Computed values

| Formula | Space group | Case | Method | Remark | Result | lab value |
|---|---|---|---|---|---|---|
| CaPtTeO6 | P312 | - | r2SCAN+rVV10 | - | heat of formation -1.62 eV/atom | - |
| defect chalcopyrite zinc aluminum selenide | - | - | HSE06 | - | V/N 24.4 A^3/atom | volume = 23.58 Å³/atom (diffraction) |
| MgTe–ZnTe alloy (15% ZnTe) with Cu and Cl doping concentrations of 10^16.12 and 10^16 cm⁻³, respectively, grown at 720 °C with anion share 1 | - | - | VASP (PBEsol) | - | log₁₀ of the solute saturation concentration in cm⁻³ 19.47; supersaturation in energy terms -0.159 eV | - |
| tetragonal CoZrSi | P4/nmm | - | r²SCAN | the magnetic order is undecided | net magnetic moment μ 0.00 μB per atom | - |
| tetragonal HfSiC2 | P-4m2 | - | PBEsol | - | C44 17.94 GPa; Poisson's ratio (Voigt–Reuss–Hill average) 0.401; longitudinal wave velocity of the polycrystalline aggregate 5.527 km/s; isotropic aggregate VS 2.245 km/s; Debye temperature ΘD from the average sound velocity 322.4 K | - |
| 10^18 cm⁻³ B-doped Si after growth at 650 °C in 10^−2 bar of hydrogen followed by an anneal at 375 °C | - | - | VASP (PBEsol with hybrid band edges) | - | log₁₀ of the hole density in cm⁻³ 17.95; EA − EV 0.0274 eV; log₁₀ of the solute saturation concentration in cm⁻³ 18.58; supersaturation in energy terms -0.190 eV | - |
| Mo4Fe2C | Fd-3m | - | r²SCAN | - | largest atomic magnetic moment 2.46 μB; μ_0M_s 0.54 T; absolute value of the spin polarization at EF 10 %; energy by which FM order is favored over the best competing order 68 meV per magnetic atom | - |
| trigonal Bi2Sb | P-3m1 | - | r²SCAN | - | crystal density 9.10 g/cm³; E_coh 2.30 eV/atom; total density of states (TDOS) at EF 0.513 per eV per atom | Bi2Sb (R-3m): density = 8.886 g/cm³ (287.15 K, specific gravity of Bi-Sb alloy) |
| cubic Rh6Sc2B | Fm-3m | - | r²SCAN | - | B0 215 GPa | - |
| tetragonal BeSTe4 | I-4 | - | PBE | - | density of electronic states g(E) within roughly 0.2 eV on either side of the Fermi level 0.202 states/eV per atom | - |
| trigonal Al2GaN3 | P3m1 | under biaxial strain of -2% in the (0001) plane | PBE | - | ΔE vs. the undeformed cell 13.61 meV per atom; average of the two in-plane principal stresses (tension taken as positive) -9.870 GPa | - |
| half-Heusler SnAuSc | F-43m | under 1 GPa | HSEsol | - | calculated Eg 0.33 eV | - |
| M-type lutetium tantalate | C2/c | - | r²SCAN | - | calculated Eg 4.58 eV | - |
| monoclinic Sr3Li4Si2N6 | C2/m | - | r²SCAN | - | highest hole effective mass in any crystal direction 9.68 mₑ; VB1–VB2 splitting at the VBM 0.69 eV; minimum energy separation to the next conduction band for states near the CBM 0.89 eV; smallest separation ΔE_min to the next band for near-edge hole states 0.19 eV; abs(Ec↑ − Ec↓) 0.00 eV; depth of the highest opposite-spin valence state below the valence band maximum 0.00 eV | - |
| tetragonal ZnPt2Li | I4/mmm | - | r²SCAN | - | V/N 13.3 A^3/atom | - |
| orthorhombic Sn2SrF6 | Cmcm | - | r2SCAN+rVV10 | - | net magnetic moment μ 0.00 μB per atom | - |
| rhombohedral SnBaSbH | R3m | - | HSE06 | - | V/N 28.1 A^3/atom | - |
| Cr2Te2I | Pnma | - | r2SCAN+rVV10 | - | largest atomic magnetic moment 3.58 μB; μ_0M_s 0.60 T; absolute value of the spin polarization at EF 100 %; energy by which FM order is favored over the best competing order 27 meV per magnetic atom | - |
| SnSi5C6 | P3m1 | - | HSE06@PBE | - | calculated widest band gap in the vicinity of the Fermi level 1.770 eV; calculated electronic gap between occupied and empty levels 1.770 eV | - |
| monoclinic Hg2As3Br | C2/c | - | r2SCAN+rVV10 | - | crystal density 7.68 g/cm³; formation energy with respect to competing phases -33 meV per atom; E_coh 2.23 eV/atom | - |
| monoclinic Al2GaP2N | Cm | - | PBEsol+D3 | - | hole eff. mass (directional harmonic avg.) 0.468 mₑ | - |
| 3R-CuYO2 | - | - | PBEsol | - | calculated direct gap Eg,dir 2.637 eV | - |
| stishovite (silica) | P42/mnm | uniaxial strain ε = -1% along [110] | non-SCC DFTB (tight binding) | - | ΔE vs. the undeformed cell 1.533 meV per atom; uniaxial stress σ (positive in tension) -6.652 GPa | - |
| wurtzite-stannite SnHgAg2Se4 | - | - | PBE | - | crystal density 6.07 g/cm³; formation energy with respect to competing phases -9 meV per atom; E_coh 2.60 eV/atom; total density of states (TDOS) at EF 0.01 per eV per atom | density = 6.523 g/cm³ (orthorhombic, calculated from X-ray cell) |
| tetragonal NbLi2NaSe4 | I-42m | - | r2SCAN+rVV10 | - | crystal density 4.42 g/cm³; formation energy with respect to competing phases 24 meV per atom; E_coh 3.90 eV/atom | - |
| ScGaN2 | R-3m | - | PET-OMAD-S (machine-learned potential) | - | VRH shear modulus G 97.48 GPa; modulus of elasticity (Hill average) 254.7 GPa; C11 424.5 GPa; C12 143.2 GPa; C13 106.8 GPa; C33 412.9 GPa | - |
| tetragonal HfF2 | I4/mmm | - | SCAN | - | density of electronic states g(E) within roughly 0.2 eV on either side of the Fermi level 0.533 states/eV per atom; mean Fermi velocity ⟨vF⟩ 3.726 10⁵ m/s | - |
| orthorhombic AlSiP3 | Pnma | - | r²SCAN | - | electron density-of-states effective mass 0.50 mₑ; effective electron mass mn* in the direction of lowest mass 0.22 mₑ; m*e along the heaviest axis 0.41 mₑ; energy separation to the next conduction band at the CBM 0.00 eV; DOS effective mass md* for holes 1.05 mₑ; mh* along the lightest direction 0.32 mₑ | - |
| trigonal Zn2STe | P3m1 | - | PBE0 | - | calculated direct gap Eg,dir 1.747 eV | - |
| Si2O(SO4)3 | P63/m | - | r²SCAN | - | net magnetic moment μ 0.00 μB per atom | - |
| tetragonal Ag2Cs2Cl | P4/mmm | - | vdW-DF3-opt2 | - | calculated Eg 0.00 eV | - |
| trigonal TiMnI2Cl2 | P-3m1 | - | r2SCAN+U+rVV10 | - | crystal density 4.15 g/cm³; formation energy with respect to competing phases 36 meV per atom | - |